Computed values

crystal	space group	system	method	remark	result	experiment
WMo	Imma	-	DFT (r2SCAN)	-	density of states at the Fermi level with spin-orbit coupling 0.44 per eV per atom	-
Ga2SrO4	I-42d, #122	-	DFT (r2SCAN)	-	volume per atom 13.4 Å^3/atom	Ga2SrO4 (P21/c): volume 14.42 Å³/atom (diffraction)
AgSc5S8	F-43m	-	DFT (r2SCAN)	-	incompressibility 76 GPa	-
ilmenite SnMgO3	-	point defect Li_Mg	hybrid DFT (HSE06)	-	(+1/-1) thermodynamic transition level above the valence band edge 1.06 eV; (+1/-1) thermodynamic transition level below the conduction band edge 3.45 eV	-
HgAs2	P-3m1, #164	holes	HSE06 with spin–orbit coupling	-	Seebeck coefficient at 600 K and a carrier concentration of 1e+18 cm⁻³ -14 μV K⁻¹; Seebeck coefficient at 600 K and a carrier concentration of 1e+19 cm⁻³ 247 μV K⁻¹; Seebeck coefficient at 600 K and a carrier concentration of 1e+20 cm⁻³ 156 μV K⁻¹; Seebeck coefficient at 600 K and a carrier concentration of 1e+21 cm⁻³ 37 μV K⁻¹	-
Mo3Y2O12	Pba2, #32	point defect V_O	hybrid DFT (HSE06)	further charges may be stable	(+2/+1) thermodynamic transition level above the valence band edge 2.78 eV; (+2/+1) thermodynamic transition level below the conduction band edge 2.25 eV; (+1/0) thermodynamic transition level above the valence band edge 4.23 eV; (+1/0) thermodynamic transition level below the conduction band edge 0.81 eV	-
MoN2	P63/mmc, #194	-	DFT (r2SCAN)	-	E_form -0.41 eV/atom	-
Ag3CdPt6	Pm, #6	+1.5% biaxial strain in the (010) plane	hybrid DFT (HSE06)	-	volume per atom 16.3 Å^3/atom	-
BiP	C2/m	-	r2SCAN+rVV10	-	C_abs/V of a small sphere in water (400–700 nm) 21 μm²/μm³; C_abs/V of a small sphere in water (700–1350 nm) 4.9 μm²/μm³	-
ZnTe(110)/CuAlS2(110)	-	-	r2SCAN+rVV10 with HSE06 band edges	-	valence band offset of ZnTe with respect to CuAlS2 0.476 eV; conduction band offset of ZnTe with respect to CuAlS2 -0.625 eV	-
FeI2	C2/m, #12	at 300 K	r2SCAN+U+rVV10	-	median v_g (heat carriers, lowest-κ direction) 1.1 km/s; median lifetime of heat-carrying phonons along the direction of lowest thermal conductivity 26 ps	-
CrTi6O12	P-1	-	r2SCAN+U	-	linear pressure coefficient of E_g -16.0 meV/GPa; computed change in band gap per unit volumetric strain 3.33 eV; computed hydrostatic deformation potential of the lowest direct gap (dE/d ln V) 2.69 eV; volume dependence of the magnetic moment, ∂ln m/∂ln V 0.10; incompressibility K 208 GPa	-
GaPd3Sr4	Pmm2, #25	-	DFT (r2SCAN)	-	E_form -0.58 eV/atom	-
CoCu2S3	Pmmn, #59	+0.5% uniaxial strain along [001]	PBEsol+DMFT	-	maximum long-time d-shell magnetic moment in the paramagnetic phase 0.268 μB; largest instantaneous d-shell magnetic moment 1.529 μB; mass enhancement m*/m 1.261	-
CoPtFeMn	Imm2, #44	-	optB88-vdW	-	density of electronic states g(E) within roughly 0.4 eV on either side of the Fermi level 1.351 states/eV per atom; largest on-site spin moment 2.460 μB	-
Zr5N2	P-1, #2	neutral point defect O_i, 28-atom cell	DFT (LDA)	-	density of electronic states g(E) within roughly 0.4 eV on either side of the Fermi level 0.679 states/eV per atom	-